- NbON in P2_1/m, no. 11: r²SCAN 4d orbital population per Nb atom (occupied states) 2.6, Nb 4d-band center vs. VBM (occupied states) -3.97 eV, 2p orbital population per O atom (occupied states) 4.8, O 2p-band center vs. VBM (occupied states) -3.44 eV, 2p orbital population per N atom (occupied states) 4.1, N 2p-band center vs. VBM (occupied states) -2.48 eV
- Sr2GeTe2S2 in P2_1/m, no. 11: r2SCAN+rVV10 main component Vzz of the EFG tensor at Ge -1.45 ×10²¹ V/m², Ge quadrupolar asymmetry parameter ηQ 0.15, unsigned quadrupole coupling constant (QCC) of Ge 6.87 MHz, highest zero-field quadrupole resonance frequency of the Ge nuclei 1.14 MHz, main component Vzz of the EFG tensor at S 12.6 ×10²¹ V/m², S quadrupolar asymmetry parameter ηQ 0.10
- NbV5Sn2 in P-4m2: r2SCAN+SOC magnetocrystalline anisotropy coefficient 0.11 MJ/m³, E_MAE 0.018 meV per magnetic atom
- Ca6MgCd3Al2 in I4mm, no. 107: SevenNet-0 (machine-learned potential) (remark: without LO-TO splitting) top zone-centre optical mode 187 cm^-1
- HgP2 in Pna2_1, no. 33, uniaxial [001] strain of +1.5%, laterally clamped: GGA-PBEsol strain energy 1.461 meV/atom, stress along the uniaxial loading direction (positive for tension) 1.377 GPa
- KZnSb (0001) surface in P6_3/mmc, no. 194, terminated by a half layer of K, with ZnSb beneath: r2SCAN+rVV10 (remark: The ionisation energy lies outside the usual range, so it may be wrong) offset of the empty surface band minimum below the bulk CBM 0.33 eV, mean tensile surface stress (τ11 + τ22)/2 -0.2 N/m
- CaRuCl6 in C2/m, no. 12: r2SCAN+rVV10 calculated smallest direct gap 0.59 eV
- alpha-cristobalite SiO2 in P43212: GGA-PBEsol bulk modulus B 14 GPa [expt.: bulk modulus 11.5 GPa (single crystal, X-ray diffraction under pressure)]
- CsRbCo2Cl8 in P-1: r2SCAN+U+rVV10 distance to the convex hull 82 meV/atom, mass density 2.81 g cm⁻³
- HoNiSn in P-62m: r²SCAN density of states at the Fermi level 0.35 per eV per atom
- Co2PtCu in P4mm, no. 99: r²SCAN magnetic moment per atom 1.0 μB per atom
- Ba3Rh4Sb4 in Immm, no. 71: r2SCAN+rVV10 atomic volume 26 Å³/atom
- Mg2In3CrS8 in R-3m, no. 166: r²SCAN B/G ratio 2.50, longitudinal sound velocity vL 5.47 km s⁻¹, speed of sound (transverse waves) 2.79 km s⁻¹, mean sound velocity vm 3.13 km s⁻¹, Debye temperature θD 334 K, minimum lattice thermal conductivity 0.79 W/m-K
- MgAl3GeN5 (111) surface in C222_1, no. 20: r²SCAN (remark: may be polar) surface energy σ 2.5 J m⁻²
- NaCo(CO3)(SO4) in P1, no. 1: HSE size of the largest magnetic moment inside any cobalt atomic sphere 2.19 μ_B, size of the largest magnetic moment inside any oxygen atomic sphere 0.14 μ_B
- C12H14O16Zn3 in P-1, no. 2: r2SCAN+rVV10 elastic stiffness constant C11 23.5 GPa, elastic stiffness constant C12 14.1 GPa, elastic stiffness constant C13 22.2 GPa, elastic stiffness constant C22 25.9 GPa, elastic stiffness constant C23 10.0 GPa, elastic stiffness constant C33 102 GPa
- NaLiIn2Cl4 in P1, no. 1: r2SCAN+rVV10 atomic volume 26 Å³/atom
- Ni3Sb4O6F6 in I-43m: r2SCAN+U distance to the convex hull 0.0 meV/atom, mass density 5.45 g cm⁻³, formation energy with SOC -1.893 eV/atom [expt.: density 5.501 g/cm³ (cubic, X-ray density)]
- Cs3Sm2TbSe6 in C2/m, no. 12: r2SCAN+rVV10 electron DOS effective mass 1.2 mₑ, effective conduction band density of states (300 K) 3.2e+19 per cm³, energy separation to the next conduction band 0.45 eV, valence-band hole effective mass 0.79 mₑ, hole DOS mass mdh 1.5 mₑ, effective density of states at the valence band edge at 300 K 4.5e+19 per cm³
- Ag2CuPS4 (112) surface in I-4, no. 82, S-terminated, with Ag2CuP beneath, from the bulk band edges: r²SCAN conduction band minimum below the vacuum level 4.5 eV
- C10H8N2O6V2Zn in P-1, no. 2: r2SCAN+rVV10 elastic stiffness constant C11 59.2 GPa, elastic stiffness constant C12 14.4 GPa, elastic stiffness constant C13 18.7 GPa, elastic stiffness constant C22 37.3 GPa, elastic stiffness constant C23 14.6 GPa, elastic stiffness constant C33 35.5 GPa
- Ca6HfO8 in Fm-3m, no. 225: a hybrid's calculation of manganese's light (HSE06 ΔSCF on r2SCAN+U's structure, scaled to measurement) luminescence energy of divalent manganese 2.106 eV
- Cd4TeSe3 in Pmm2, no. 25, electrons as charge carriers: HSE06+SOC thermoelectric power (TEP) at 300 K with doping of 1e+18 per cubic centimetre -213 μV/K, thermoelectric power (TEP) at 300 K with doping of 1e+19 per cubic centimetre -71 μV/K
- Ca2YW2O8(AsO4) in I41/a: r2SCAN+rVV10 bulk modulus B 117 GPa